Crystal; Space group; Theory; Remark; Result; measured
delafossite AgAlO2; R-3m; r2SCAN; -; "isotropically averaged linear thermal expansion coefficient (TEC) at 300 K 6.257 ppm/K; Grüneisen constant γ at 300 K 1.183; heat capacity at 300 K under constant pressure 73.32 J/(mol K); entropy at 298.15 K 71.44 J/(mol K)"; -
magnesium metagermanate ilmenite (MgGeO3); -; PET-OMAD-S (machine-learned potential); -; "isotropically averaged linear thermal expansion coefficient (TEC) at 300 K 7.328 ppm/K; linear thermal expansion coefficient perpendicular to the c axis at 300 K 7.505 ppm/K; CTE ∥ c at 300 K 6.975 ppm/K; Grüneisen constant γ at 300 K 1.232; heat capacity at 300 K under constant pressure 90.75 J/(mol K); entropy at 298.15 K 72.25 J/(mol K)"; "linear thermal expansion coefficient 7.77 10⁻⁶/K (333 K, X-ray powder diffraction), linear thermal expansion coefficient 6.84 10⁻⁶/K (in the basal plane, 315 K, X-ray powder diffraction); MgGeO3 (phase not stated): standard entropy 70.5 J/(mol K) (298 K)"
wurtzite gallium monophosphide (GaP); -; r2SCAN; -; "isotropically averaged linear thermal expansion coefficient (TEC) at 300 K 4.960 ppm/K; linear thermal expansion coefficient perpendicular to the c axis at 300 K 4.881 ppm/K; CTE ∥ c at 300 K 5.116 ppm/K; Grüneisen constant γ at 300 K 0.731; heat capacity at 300 K under constant pressure 43.54 J/(mol K); entropy at 298.15 K 51.12 J/(mol K)"; "GaP (F-43m): Grüneisen parameter 0.76 (high-temperature value, thermal expansion), heat capacity 43.2 J/(mol K) (300 K), standard entropy 52.33 J/(mol K) (298 K); GaP (sphalerite, F-43m): linear thermal expansion coefficient 4.7 10⁻⁶/K; GaP (zincblende, F-43m): linear thermal expansion coefficient 5.3 10⁻⁶/K (single crystal, 300 K, n-type, 1-8e16 cm-3), linear thermal expansion coefficient 5.3 10⁻⁶/K (300 K)"
PdAl; R3̄m; PET-OMAD-S (machine-learned potential); -; "isotropically averaged linear thermal expansion coefficient (TEC) at 300 K 14.47 ppm/K; Grüneisen constant γ at 300 K 2.441; heat capacity at 300 K under constant pressure 47.76 J/(mol K); entropy at 298.15 K 65.94 J/(mol K)"; -
rock-salt rubidium hydride (RbH); -; PET-OMAD-S (machine-learned potential); doubtful; "isotropically averaged linear thermal expansion coefficient (TEC) at 300 K 32.08 ppm/K; Grüneisen constant γ at 300 K 1.078; heat capacity at 300 K under constant pressure 39.96 J/(mol K); entropy at 298.15 K 64.96 J/(mol K)"; -
Li₉Bi₂Sb; Immm; PBEsol; -; "isotropically averaged linear thermal expansion coefficient (TEC) at 300 K 33.34 ppm/K; Grüneisen constant γ at 300 K 1.527; heat capacity at 300 K under constant pressure 277.9 J/(mol K); entropy at 298.15 K 350.4 J/(mol K)"; -
SrRu₂P₂; I4/mmm; PBEsol; -; "isotropically averaged linear thermal expansion coefficient (TEC) at 300 K 9.675 ppm/K; Grüneisen constant γ at 300 K 1.029; heat capacity at 300 K under constant pressure 112.80 J/(mol K); entropy at 298.15 K 139.55 J/(mol K)"; -
B2 ruthenium monosilicide (RuSi); -; r2SCAN; -; "isotropically averaged linear thermal expansion coefficient (TEC) at 300 K 7.790 ppm/K; Grüneisen constant γ at 300 K 2.246; heat capacity at 300 K under constant pressure 44.74 J/(mol K); entropy at 298.15 K 46.50 J/(mol K)"; -
Ti2IrRhSb2; P-4m2; PET-OMAD-S (machine-learned potential); -; "isotropically averaged linear thermal expansion coefficient (TEC) at 300 K 5.468 ppm/K; Grüneisen constant γ at 300 K 1.147; heat capacity at 300 K under constant pressure 140.94 J/(mol K); entropy at 298.15 K 192.90 J/(mol K)"; -
rhombohedral lead(II) zirconate (PbZrO3); R3c; PBEsol; -; "isotropically averaged linear thermal expansion coefficient (TEC) at 300 K 5.022 ppm/K; Grüneisen constant γ at 300 K 0.670; heat capacity at 300 K under constant pressure 105.35 J/(mol K); entropy at 298.15 K 137.30 J/(mol K)"; -
PdPt₃Al₈; Pm3̄m; PBEsol; -; "isotropically averaged linear thermal expansion coefficient (TEC) at 300 K 8.413 ppm/K; Grüneisen constant γ at 300 K 1.523; heat capacity at 300 K under constant pressure 278.8 J/(mol K); entropy at 298.15 K 349.7 J/(mol K)"; -
CaWO4; I41/a; r2SCAN; -; "isotropically averaged linear thermal expansion coefficient (TEC) at 300 K 10.56 ppm/K; Grüneisen constant γ at 300 K 1.128; heat capacity at 300 K under constant pressure 113.52 J/(mol K); entropy at 298.15 K 124.80 J/(mol K)"; linear thermal expansion coefficient 14.1 10⁻⁶/K (scheelite, polycrystal, 298 to 1123 K, dilatometry), Grüneisen parameter 1.177 (tetragonal, 293 K, Hill average of measured adiabatic single-crystal elastic constants), heat capacity 110 J/(mol K) (tetragonal), standard entropy 126.4 J/(mol K) (298.15 K, evaluated compilation)
elemental manganese (Mn); Fm3̄m; LDA; -; "isotropically averaged linear thermal expansion coefficient (TEC) at 300 K 8.691 ppm/K; Grüneisen constant γ at 300 K 2.195; heat capacity at 300 K under constant pressure 24.47 J/(mol K); entropy at 298.15 K 29.25 J/(mol K)"; "Mn (I-43m): Grüneisen parameter 2.42 (expansion), standard entropy 32.01 J/(mol K) (298 K); Mn (complex bcc, I-43m): heat capacity 26.4 J/(mol K) (293 K); Mn (cubic): linear thermal expansion coefficient 21.6 10⁻⁶/K (298 K)"
A15 Mo₃Ge; -; r2SCAN; -; "isotropically averaged linear thermal expansion coefficient (TEC) at 300 K 6.387 ppm/K; Grüneisen constant γ at 300 K 1.880; heat capacity at 300 K under constant pressure 94.56 J/(mol K); entropy at 298.15 K 114.08 J/(mol K)"; -
antiperovskite Ti₃InC; -; PBEsol; -; "isotropically averaged linear thermal expansion coefficient (TEC) at 300 K 6.799 ppm/K; Grüneisen constant γ at 300 K 1.359; heat capacity at 300 K under constant pressure 107.35 J/(mol K); entropy at 298.15 K 121.95 J/(mol K)"; -
La3AlO; Pm-3m; r2SCAN; -; "isotropically averaged linear thermal expansion coefficient (TEC) at 300 K 9.903 ppm/K; Grüneisen constant γ at 300 K 1.362; heat capacity at 300 K under constant pressure 120.60 J/(mol K); entropy at 298.15 K 188.25 J/(mol K)"; -
hcp rhenium (Re); P6₃/mmc; PET-OMAD-S (machine-learned potential); -; "isotropically averaged linear thermal expansion coefficient (TEC) at 300 K 5.403 ppm/K; Grüneisen constant γ at 300 K 1.954; heat capacity at 300 K under constant pressure 24.30 J/(mol K); entropy at 298.15 K 37.45 J/(mol K)"; linear thermal expansion coefficient 6.2 10⁻⁶/K (polycrystal, 298 K, CRC Handbook value), Grüneisen parameter 2.44, heat capacity 25.41 J/(mol K) (hcp, 273 to 293 K), standard entropy 8.887 cal/(mol K) (hexagonal close-packed, 298.16 K)
L12 Pd₃Sn; -; r2SCAN; -; "isotropically averaged linear thermal expansion coefficient (TEC) at 300 K 13.49 ppm/K; Grüneisen constant γ at 300 K 2.741; heat capacity at 300 K under constant pressure 99.60 J/(mol K); entropy at 298.15 K 155.80 J/(mol K)"; linear thermal expansion coefficient 12.8 10⁻⁶/K (293 K)
B2 iron monosilicide (FeSi); -; LDA; -; "isotropically averaged linear thermal expansion coefficient (TEC) at 300 K 8.731 ppm/K; Grüneisen constant γ at 300 K 2.046; heat capacity at 300 K under constant pressure 42.64 J/(mol K); entropy at 298.15 K 38.20 J/(mol K)"; FeSi (P213): linear thermal expansion coefficient 13 10⁻⁶/K (298 K), heat capacity 48.18 J/(mol K) (single crystal, 297.99 K, adiabatic calorimetry), standard entropy 44.7 J/(mol K) (298.15 K)
CrVO4-type gallium(III) phosphate (GaPO4); -; r2SCAN; -; "isotropically averaged linear thermal expansion coefficient (TEC) at 300 K 8.097 ppm/K; Grüneisen constant γ at 300 K 1.123; heat capacity at 300 K under constant pressure 96.06 J/(mol K); entropy at 298.15 K 82.56 J/(mol K)"; "GaPO4 (P3121): standard entropy 105 J/(mol K) (298 K); GaPO4 (alpha-quartz type, P3121): heat capacity 92.4 J/(mol K) (single crystal, 298 K); GaPO4 (high-cristobalite, F-43m): linear thermal expansion coefficient 7.17 10⁻⁶/K (powder, above the low-high cristobalite transition, high-temperature XRD)"
Cu2InAlO4; P2/m; r2SCAN; -; "isotropically averaged linear thermal expansion coefficient (TEC) at 300 K 5.227 ppm/K; Grüneisen constant γ at 300 K 0.904; heat capacity at 300 K under constant pressure 152.72 J/(mol K); entropy at 298.15 K 164.00 J/(mol K)"; -
YTi₂Al₉; P3̄m1; r2SCAN; -; "isotropically averaged linear thermal expansion coefficient (TEC) at 300 K 11.79 ppm/K; Grüneisen constant γ at 300 K 1.614; heat capacity at 300 K under constant pressure 273.7 J/(mol K); entropy at 298.15 K 283.7 J/(mol K)"; -
chalcopyrite CGSe (CuGaSe2); -; PBEsol; -; "isotropically averaged linear thermal expansion coefficient (TEC) at 300 K 7.840 ppm/K; Grüneisen constant γ at 300 K 0.908; heat capacity at 300 K under constant pressure 95.00 J/(mol K); entropy at 298.15 K 144.88 J/(mol K)"; linear thermal expansion coefficient 5.2 10⁻⁶/K (chalcopyrite, along c, 300 to 670 K)
AlGaN₂; Cm; PET-OMAD-S (machine-learned potential); -; "isotropically averaged linear thermal expansion coefficient (TEC) at 300 K 3.236 ppm/K; Grüneisen constant γ at 300 K 0.724; heat capacity at 300 K under constant pressure 66.96 J/(mol K); entropy at 298.15 K 55.28 J/(mol K)"; -
Ag₃In₂GaO₆; C2/m; r2SCAN; -; "isotropically averaged linear thermal expansion coefficient (TEC) at 300 K 6.463 ppm/K; Grüneisen constant γ at 300 K 1.048; heat capacity at 300 K under constant pressure 245.3 J/(mol K); entropy at 298.15 K 297.8 J/(mol K)"; -
B₂AsP; Cm; r2SCAN; -; "isotropically averaged linear thermal expansion coefficient (TEC) at 300 K 3.304 ppm/K; Grüneisen constant γ at 300 K 0.746; heat capacity at 300 K under constant pressure 63.36 J/(mol K); entropy at 298.15 K 50.12 J/(mol K)"; -
AlB2; P6/mmm; PET-OMAD-S (machine-learned potential); -; "isotropically averaged linear thermal expansion coefficient (TEC) at 300 K 12.07 ppm/K; Grüneisen constant γ at 300 K 2.075; heat capacity at 300 K under constant pressure 48.96 J/(mol K); entropy at 298.15 K 36.39 J/(mol K)"; heat capacity 43.64 J/(mol K) (AlB2 type), standard entropy 34.73 J/(mol K) (298.15 K)
Ga₂S₂Se; I4₁md; PBEsol; -; "isotropically averaged linear thermal expansion coefficient (TEC) at 300 K 7.565 ppm/K; Grüneisen constant γ at 300 K 0.417; heat capacity at 300 K under constant pressure 113.50 J/(mol K); entropy at 298.15 K 163.65 J/(mol K)"; -
Mo₃AsP₂; R32; PBEsol; -; "isotropically averaged linear thermal expansion coefficient (TEC) at 300 K 5.577 ppm/K; Grüneisen constant γ at 300 K 1.490; heat capacity at 300 K under constant pressure 132.48 J/(mol K); entropy at 298.15 K 136.50 J/(mol K)"; -
B2 ScIr; Pm3̄m; PET-OMAD-S (machine-learned potential); -; "isotropically averaged linear thermal expansion coefficient (TEC) at 300 K 8.526 ppm/K; Grüneisen constant γ at 300 K 1.767; heat capacity at 300 K under constant pressure 47.08 J/(mol K); entropy at 298.15 K 63.72 J/(mol K)"; -
Mo₃CP₂; R32; PBEsol; -; "isotropically averaged linear thermal expansion coefficient (TEC) at 300 K 5.237 ppm/K; Grüneisen constant γ at 300 K 1.561; heat capacity at 300 K under constant pressure 124.68 J/(mol K); entropy at 298.15 K 115.74 J/(mol K)"; -
SiTeS; I2₁2₁2₁; PBEsol; -; "isotropically averaged linear thermal expansion coefficient (TEC) at 300 K 10.92 ppm/K; Grüneisen constant γ at 300 K 0.489; heat capacity at 300 K under constant pressure 66.06 J/(mol K); entropy at 298.15 K 97.80 J/(mol K)"; -